We ran WC on O3-NaO2Rh (-3% biaxial strain in the (0001) plane) and found that its conduction-band effective mass is 0.77 mₑ. We ran PBE+D3 on cubic AsB (space group F-43m) (-1.2% biaxial strain in the (001) plane) and found that its conduction-band effective mass is 0.29 mₑ. We ran GFN1-xTB (tight binding) on C (space group Fd-3m) (+2% biaxial strain in the (001) plane, other dimensions held) and found that its conduction-band effective mass is 0.39 mₑ. Experiment gives unstrained C (diamond, Fd-3m) an electron mass of 0.386 m_e (single crystal, conductivity, time-resolved cyclotron resonance). When Zr3SiO8 (space group P4/mmm) (on the lattice of Zr3TiO8) is calculated with DFT-LDA, the conduction-band effective mass is 0.31 mₑ. When ordered AlSb0.25As0.75 (space group P-43m) is calculated with GGA-PBEsol, the conduction-band effective mass is 0.15 mₑ. When 2H-SSeW is calculated with PBE+D3(BJ), the conduction-band effective mass is 0.47 mₑ. We ran GGA-PBEsol on ZB InP and found that its conduction-band effective mass is 0.05 mₑ. Measurements on InP (F-43m) find an electron mass of 0.0795 m_e (zincblende, Gamma valley). When BeK4P2 (space group R-3m) is calculated with r²SCAN, the conduction-band effective mass is 0.34 mₑ. We ran r²SCAN on Cd5I2Se4 (space group P-4m2) and found that its conduction-band effective mass is 0.18 mₑ. We ran revTPSS on AlAsGa2P2 (space group I-4m2) (remark: doubtful) and found that its conduction-band effective mass is 0.34 mₑ. We ran GGA-PBE on ordered In0.6Al0.4P0.8Sb0.2 (space group Cm) and found that its conduction-band effective mass is 0.09 mₑ. We ran GGA-PBEsol on sphalerite SeZn (+1% uniaxial strain along [001]) and found that its conduction-band effective mass is 0.09 mₑ. Measurements on unstrained SeZn (F-43m) find an electron mass of 0.17 m_e.